crystal  symmetry  system  functional  result  expt.
A15 V3Si  Pm-3n  -  r2SCAN  mean atomic volume 13 Å^3/atom  volume = 13.15 Å³/atom (diffraction)
rhombohedral MgLiH₃  R3, rhombohedral  -  r2SCAN  density ρ 1.18 g/cm^3; E_hull (compound itself excluded from the hull) 43 meV atom⁻¹; atomisation energy per atom 2.36 eV per atom  -
phi-AgIn2  I4/mcm  at 2 GPa  PBEsol  resistivity ρ at 300 K 9 μΩ·cm  -
wurtzite AlN  -  -  AM05  theoretical energy band gap 4.2 eV  band gap = 6.2 eV (wurtzite, 298 K)
rhombohedral NiTe₆O₁₃  R3̄, rhombohedral  -  r²SCAN+U  theoretical energy band gap 3.4 eV  -
tetragonal Zn₂MgCa₂  P4/mbm, tetragonal  -  r2SCAN  ΔEf -0.2 eV per atom  -
orthorhombic MoTiHfB₂  Amm2, orthorhombic  -  PBEsol with the coupling to phonons  linear specific heat coefficient 12.18 mJ/(mol K²)  -
monoclinic NbBr₂F  C2/m, monoclinic  -  r²SCAN+rVV10  density ρ 4.77 g/cm^3; atomisation energy per atom 4.41 eV per atom  -
rhombohedral BiAgTe₂  R3̄m, rhombohedral  -  HSEsol  theoretical smallest valence-to-conduction band separation at the same k-point 1.35 eV; density ρ 8.39 g/cm^3; E_hull (compound itself excluded from the hull) 18 meV atom⁻¹  BiAgTe2 (rocksalt (B1), Fm-3m): band gap = 0.3 eV; BiAgTe2 (room-temperature phase, hexagonal): density = 8.3 g/cm³ (298 K, not thermodynamically stable, X-ray)
monoclinic ZrMgLa₂O₆  P2₁/m, monoclinic  -  r2SCAN  mean atomic volume 13 Å^3/atom  -
cubic AlSb  F4̄3m, cubic  -  r2SCAN  density ρ 4.19 g/cm^3; E_hull (compound itself excluded from the hull) -270 meV atom⁻¹; atomisation energy per atom 3.34 eV per atom  density = 4.26 g/cm³ (300 K), cohesive energy = 3.6 eV per atom
orthorhombic AuK₂As  Cmcm, orthorhombic  gap: HSE06, wavelength: 589, thickness: 500  an independent-particle absorption spectrum (r²SCAN+rVV10, shifted to HSE06's gap)  theoretical blueshift of the optical absorption onset from the electronic band gap 0.51 eV; refractive index n (λ = 589 nm) 3.44; birefringence at 589 nm 1.230  -
orthorhombic FeO₂H  I2₁2₁2₁, orthorhombic  -  r²SCAN+U  density ρ 2.44 g/cm^3; E_hull (compound itself excluded from the hull) 190 meV atom⁻¹  FeO2H (goethite, Pnma): density = 4.26 g/cm³ (X-ray density)
tetragonal Hf₄CN₂  I4/mmm, tetragonal  -  PET-MAD-S 1.6 (machine-learned potential)  mean atomic volume 14 Å^3/atom  -
CeCl2F6  Imm2  -  HSE06  theoretical energy band gap 2.0 eV  -
orthorhombic ScZnRbTe₃  Cmcm, orthorhombic  -  r²SCAN+rVV10  density ρ 5.04 g/cm^3; E_hull (compound itself excluded from the hull) -13 meV atom⁻¹; atomisation energy per atom 3.55 eV per atom  -